{"compound": "BiFe3", "space_group": "P63/mmc", "method": "r2SCAN meta-GGA", "maximum local magnetic moment [μB]": 2.79, "spontaneous magnetization [T]": 1.51, "absolute DOS spin polarization at EF [%]": 6, "magnetic energy difference ΔE = E_other − EFM (lowest-energy other order) [meV per magnetic atom]": 41}
{"compound": "PtNiGeO5", "space_group": "P1", "method": "r2SCAN+U", "maximum local magnetic moment [μB]": 1.69, "spontaneous magnetization [T]": 0.00, "magnetic energy difference ΔE = E_other − EFM (lowest-energy other order) [meV per magnetic atom]": -11}
{"compound": "ScCuO3", "space_group": "Pnma", "method": "r2SCAN+U", "maximum local magnetic moment [μB]": 0.90, "spontaneous magnetization [T]": 0.00, "magnetic energy difference ΔE = E_other − EFM (lowest-energy other order) [meV per magnetic atom]": -218}
{"compound": "cobalt(II) arsenate (Co3(AsO4)2)", "space_group": "P21/c", "method": "r2SCAN+U", "maximum local magnetic moment [μB]": 2.61, "spontaneous magnetization [T]": 0.00, "magnetic energy difference ΔE = E_other − EFM (lowest-energy other order) [meV per magnetic atom]": -7}
{"compound": "Ga4Co3Li", "space_group": "Pmmm", "method": "r2SCAN meta-GGA", "maximum local magnetic moment [μB]": 1.00, "spontaneous magnetization [T]": 0.00, "absolute DOS spin polarization at EF [%]": 0.00, "magnetic energy difference ΔE = E_other − EFM (lowest-energy other order) [meV per magnetic atom]": -5}
{"compound": "iron thiogallate (FeGa2S4)", "space_group": "P-3m1", "method": "r2SCAN+rVV10", "maximum local magnetic moment [μB]": 3.43, "spontaneous magnetization [T]": 0.00, "magnetic energy difference ΔE = E_other − EFM (lowest-energy other order) [meV per magnetic atom]": -10}
{"compound": "RhAc4H12", "space_group": "Im-3m", "method": "r2SCAN meta-GGA", "maximum local magnetic moment [μB]": 0.52, "spontaneous magnetization [T]": 0.00, "absolute DOS spin polarization at EF [%]": 0.00, "magnetic energy difference ΔE = E_other − EFM (lowest-energy other order) [meV per magnetic atom]": -27}
{"compound": "Ni2MnLa", "space_group": "P63/mmc", "method": "r2SCAN meta-GGA", "maximum local magnetic moment [μB]": 3.63, "spontaneous magnetization [T]": 0.00, "absolute DOS spin polarization at EF [%]": 0.00, "magnetic energy difference ΔE = E_other − EFM (lowest-energy other order) [meV per magnetic atom]": -104}
{"compound": "FeTl2LiF6", "space_group": "Fm-3m", "method": "r2SCAN meta-GGA", "remark": "the magnetic order is undecided", "maximum local magnetic moment [μB]": 4.03, "spontaneous magnetization [T]": 0.42, "magnetic energy difference ΔE = E_other − EFM (lowest-energy other order) [meV per magnetic atom]": -2}
{"compound": "MoV4CrO9", "space_group": "P-3", "method": "HSE06 hybrid DFT", "maximum local magnetic moment [μB]": 2.37, "spontaneous magnetization [T]": 0.00, "magnetic energy difference ΔE = E_other − EFM (lowest-energy other order) [meV per magnetic atom]": -87}
{"compound": "BeNiTi2", "space_group": "Pmmn", "method": "r2SCAN meta-GGA", "maximum local magnetic moment [μB]": 0.36, "spontaneous magnetization [T]": 0.27, "absolute DOS spin polarization at EF [%]": 55, "magnetic energy difference ΔE = E_other − EFM (lowest-energy other order) [meV per magnetic atom]": 7}
{"compound": "NaCl-type rhodium mononitride", "method": "r2SCAN meta-GGA", "remark": "the magnetic order is undecided", "maximum local magnetic moment [μB]": 0.09, "spontaneous magnetization [T]": 0.10, "absolute DOS spin polarization at EF [%]": 54, "magnetic energy difference ΔE = E_other − EFM (lowest-energy other order) [meV per magnetic atom]": 0.6}
{"compound": "HfNpPa2Bi2O12", "space_group": "Cm", "method": "HSE06 hybrid DFT", "remark": "the magnetic order is undecided", "maximum local magnetic moment [μB]": 2.62, "spontaneous magnetization [T]": 0.15, "magnetic energy difference ΔE = E_other − EFM (lowest-energy other order) [meV per magnetic atom]": 0.0}
{"compound": "Ba15CrHf16O48", "space_group": "I4mm", "method": "r2SCAN0", "remark": "the magnetic order is undecided", "maximum local magnetic moment [μB]": 3.08, "spontaneous magnetization [T]": 0.04}
{"compound": "MnNdAsO", "space_group": "P4/nmm", "method": "r2SCAN meta-GGA", "remark": "4f moments left out", "maximum local magnetic moment [μB]": 3.87, "spontaneous magnetization [T]": 0.00, "magnetic energy difference ΔE = E_other − EFM (lowest-energy other order) [meV per magnetic atom]": -486, "experiment": "ordered moment = 3.72 μB (tetragonal ZrCuSiAs type, for Mn, 1.6 K, neutron powder diffraction)"}
{"compound": "VCrAgSe4", "space_group": "P4122", "method": "r2SCAN+rVV10", "maximum local magnetic moment [μB]": 2.91, "spontaneous magnetization [T]": 0.32, "absolute DOS spin polarization at EF [%]": 65, "magnetic energy difference ΔE = E_other − EFM (lowest-energy other order) [meV per magnetic atom]": 37}